Simulation summary

With PBEsol, we obtain for rhombohedral N$_2$NaSb (R-3m) an atomic volume of 12.6 A^3/atom.

Calculations on tetragonal H$_2$Pt$_5$Si (P4/mmm) with r²SCAN yield an atomic volume of 13.2 A^3/atom.

With r²SCAN+rVV10, we obtain for orthorhombic Cs$_2$LiO$_4$V (Pmn2$_1$) an atomic volume of 18.0 A^3/atom. When Cs2LiO4V (Cmc21) is measured, the volume is 19.02 Å³/atom (diffraction).

Calculations on KLaTcO4 (P4/nmm) with r²SCAN+rVV10 yield an atomic volume of 14.5 A^3/atom.

With PET-MAD-S 1.6+D3(BJ) (machine-learned potential), we obtain for Al2NP (R3m) an atomic volume of 14.7 A^3/atom.

Calculations on monoclinic C$_2$NbTa (C2/m) with SevenNet-0 (machine-learned potential) yield an atomic volume of 11.3 A^3/atom.

With r²SCAN, we obtain for hexagonal Cu$_6$Na$_4$O$_5$ (P-62c) an atomic volume of 13.6 A^3/atom.

Calculations on cubic HfPd$_2$Tl (Fm-3m) with r²SCAN yield an atomic volume of 17.9 A^3/atom.

With PBE, we obtain for hexagonal Be$_2$Ni$_3$Tm (P6/mmm) an atomic volume of 12.2 A^3/atom.

With EAM (force field), we obtain for fluorite-type gold dialuminide (+2% (001) biaxial strain) an atomic volume of 19.7 A^3/atom. Experimentally, unstrained AuAl2 (Fm-3m) has a volume of 18.00 Å³/atom (diffraction).

With r²SCAN+rVV10, we obtain for trigonal As$_2$Cl$_9$Cs$_3$ (P-3m1) an atomic volume of 29.5 A^3/atom.

Calculations on CsCl-type CuSc with LDA yield an atomic volume of 15.9 A^3/atom. Experimentally, it has a volume of 17.26 Å³/atom (diffraction).